chalcopyrite magnesium germanium phosphide, -1% biaxial strain in the (100) plane / DFT-HSE06 (remark: without LO-TO splitting) / maximum zone-center phonon frequency (no LO-TO splitting) 397 cm-1
LaTaN3 (Cm) / DFT-r2SCAN (remark: without LO-TO splitting) / maximum zone-center phonon frequency (no LO-TO splitting) 858 cm-1
Sc4SSe5 (C2/m) / DFT-PBEsol (remark: without LO-TO splitting) / maximum zone-center phonon frequency (no LO-TO splitting) 309 cm-1
FePd2Ni5 (I4/mmm) / DFT-PBEsol (remark: without LO-TO splitting) / maximum zone-center phonon frequency (no LO-TO splitting) 290 cm-1
Ti3Ni2Zn (P4/mmm) / PET-OMat-S (machine-learned potential) (remark: without LO-TO splitting) / maximum zone-center phonon frequency (no LO-TO splitting) 275 cm-1
GeV4S8 (F-43m) / r²SCAN+U (remark: without LO-TO splitting) / maximum zone-center phonon frequency (no LO-TO splitting) 415 cm-1 [expt.: highest zone-centre phonon 455 cm⁻¹ (at 100 K, by infrared reflectivity, on a single crystal)]
Cs2PtF4Cl2 (I4/mmm), +1% uniaxial strain along [001] / DFT-PBEsol (remark: without LO-TO splitting) / maximum zone-center phonon frequency (no LO-TO splitting) 554 cm-1
Nb3Au2 (I4/mmm), +2.4% biaxial strain in the (001) plane, other dimensions held / MACE-MPA-0 (machine-learned potential) (remark: without LO-TO splitting) / maximum zone-center phonon frequency (no LO-TO splitting) 173 cm-1
MnFe2Al (Fm-3m), on the lattice of MnFe2Ga / DFT (LDA) (remark: without LO-TO splitting) / maximum zone-center phonon frequency (no LO-TO splitting) 389 cm-1
TiPd4 (I4/m), on the lattice of CrPd4 / DFT-PBEsol (remark: without LO-TO splitting) / maximum zone-center phonon frequency (no LO-TO splitting) 212 cm-1
HoTl (Pm-3m) / DFT-r2SCAN (remark: without LO-TO splitting) / maximum zone-center phonon frequency (no LO-TO splitting) 82 cm-1
Tb3CuSiS7 (P63) / DFT-r2SCAN (remark: without LO-TO splitting) / maximum zone-center phonon frequency (no LO-TO splitting) 561 cm-1
ZrTiMo2Si4 (Pm) / DFT-PBEsol (remark: without LO-TO splitting) / maximum zone-center phonon frequency (no LO-TO splitting) 454 cm-1
MgAg6Al (P4/mmm) / SevenNet-l3i5 (machine-learned potential) (remark: without LO-TO splitting) / maximum zone-center phonon frequency (no LO-TO splitting) 216 cm-1
Li2LaLuTe4 (P2/m) / PET-MAD-S 1.6 (machine-learned potential) (remark: without LO-TO splitting) / maximum zone-center phonon frequency (no LO-TO splitting) 214 cm-1
Ti2MoSn (Ama2) / DFT-PBEsol (remark: without LO-TO splitting) / maximum zone-center phonon frequency (no LO-TO splitting) 295 cm-1
Ba8V7O22 (R-3m) / r²SCAN+U (remark: without LO-TO splitting) / maximum zone-center phonon frequency (no LO-TO splitting) 930 cm-1
In3Al2P4Sb (Imm2) / DFT-PBEsol (remark: without LO-TO splitting) / maximum zone-center phonon frequency (no LO-TO splitting) 402 cm-1
zirconium molybdate (C2/m) / r²SCAN+rVV10 (remark: without LO-TO splitting) / maximum zone-center phonon frequency (no LO-TO splitting) 992 cm-1
HfRhPdSn (F-43m) / HISS (remark: without LO-TO splitting) / maximum zone-center phonon frequency (no LO-TO splitting) 158 cm-1
AuPd2Sn (I-4m2) / DFT-PBEsol (remark: without LO-TO splitting) / maximum zone-center phonon frequency (no LO-TO splitting) 170 cm-1
YbAuIn (P-62m) / DFT-r2SCAN (remark: without LO-TO splitting) / maximum zone-center phonon frequency (no LO-TO splitting) 139 cm-1
YAlN2 (P3m1), -0.5% biaxial strain in the (10-10) plane / DFT-r2SCAN (remark: without LO-TO splitting) / maximum zone-center phonon frequency (no LO-TO splitting) 732 cm-1
PTO (P21/m) / DFT-r2SCAN (remark: without LO-TO splitting) / maximum zone-center phonon frequency (no LO-TO splitting) 804 cm-1 [expt.: PbTiO3 (tetragonal perovskite, P4mm): highest zone-centre phonon 626.8 cm⁻¹ (ceramic, 300 K, unpolarised Raman)]
NaGe2N3 (Cmc21) / DFT-r2SCAN (remark: without LO-TO splitting) / maximum zone-center phonon frequency (no LO-TO splitting) 923 cm-1
SrCaV2O6 (Pmc21) / PBEsol+U (remark: without LO-TO splitting) / maximum zone-center phonon frequency (no LO-TO splitting) 774 cm-1
C2Cl16Si6 (P-1), at 3 GPa / rVV10 (remark: without LO-TO splitting) / maximum zone-center phonon frequency (no LO-TO splitting) 856 cm-1
SrYCd4 (I-4m2), on the lattice of SrYGa4 / DFT-HSE06 (remark: without LO-TO splitting) / maximum zone-center phonon frequency (no LO-TO splitting) 270 cm-1
Pb2Te3 (C2/c) / r²SCAN+rVV10 (remark: without LO-TO splitting) / maximum zone-center phonon frequency (no LO-TO splitting) 164 cm-1
palladium trifluoride (P321) / DFT-r2SCAN (remark: without LO-TO splitting) / maximum zone-center phonon frequency (no LO-TO splitting) 548 cm-1
TiV2W (Immm) / DFT-HSE06 (remark: without LO-TO splitting) / maximum zone-center phonon frequency (no LO-TO splitting) 283 cm-1
CrRh2 (P63/mmc) / PET-OMat-S (machine-learned potential) (remark: without LO-TO splitting) / maximum zone-center phonon frequency (no LO-TO splitting) 318 cm-1